compound, space group, system, theory, volume [Å³ per atom], expt.
scheelite-type calcium molybdate, -, -, PBE+U, 13.5, volume = 12.98 Å³/atom (diffraction)
ZrAgAl2, P4/mmm, -, LDA, 16.8, -
cubic Lu₆In₂O, Fm-3m, "(001) biaxial strain, ε = -1%", r2SCAN, 22.9, -
monoclinic CaNpO₄ (calcium neptunate), C2/m, -, r2SCAN+rVV10, 12.6, -
LaCu0.5Al0.5O3, R-3c, random alloy, r2SCAN, 11.2, -
Tl3Br5Cl, C2/m, -, r2SCAN+rVV10, 33.0, -
wolframite-type scandium tantalate, -, -, LDA, 11.2, -
orthorhombic Cd₂Hg₃S₂Te₃, Imm2, under an applied pressure of 6 GPa, PBEsol, 22.6, -
rhombohedral Cu₃AgSnP₁₀, R3m, -, HSE06, 19.4, -
orthorhombic AlSnCu, Ima2, -, optB86b-vdW, 17.7, -
cubic NbSI, F-43m, -, r2SCAN+rVV10, 25.5, -
ScZr5Ga3, P63/mcm, -, r2SCAN, 20.0, -
monoclinic Ni₁₃Al₄Sb₂Si₂O₂₈, C2/m, -, r2SCAN+U, 10.5, -
Tl5SrTiVS8, P21, -, r2SCAN+rVV10, 26.8, -
β-PbO, Pbcm, at 1 GPa, r2SCAN+rVV10, 18.6, PbO (Pbcm) at ambient pressure: volume = 19.08 Å³/atom (diffraction)
tetragonal Ni₁₂AlSi₃, P4/mmm, uniaxial strain ε = +4.5% along [001], HSE06, 10.7, -
Pt3Si, Pnma, -, r2SCAN, 14.8, -
Zr3P, P42/n, -, r2SCAN, 19.7, -
tetragonal SrCaY₂, P4mm, -, r2SCAN, 40.5, -
tetragonal Sn₃Bi, I-42d, -, r2SCAN, 29.2, -
rhombohedral Zr₂FeCo₃, R-3m, -, r2SCAN, 14.3, -
FeGaZn, Pmmm, -, PBEsol, 14.8, -
tetragonal YV₂Sn₂, I4/mmm, -, PBEsol, 20.2, -
Mg2TlIn, R-3m, -, r2SCAN, 23.8, -
tetragonal RbLi₂CuSe₂, I4mm, -, SCAN+rVV10, 24.1, -
monoclinic Fe₄NiIr₂, C2/c, -, r2SCAN, 12.6, -
CoZnSn, P21/m, -, r2SCAN, 16.6, -
Na3Co(CO3)(PO4), P21, -, r2SCAN+U, 11.5, "Na3Co(CO3)(PO4) (P21/m): volume = 11.65 Å³/atom (300 K, diffraction)"
trigonal SrPtSeO₆, P312, -, r2SCAN+D3(BJ)-ATM, 13.2, -
orthorhombic La₃PbO₂, Fmmm, -, HSE06, 23.7, -
monoclinic SrCaS₄, P2/c, -, PBEsol, 23.7, -
hexagonal LaCo₃B₂, P6/mmm, -, MACE-MPA-0 (machine-learned potential), 11.4, -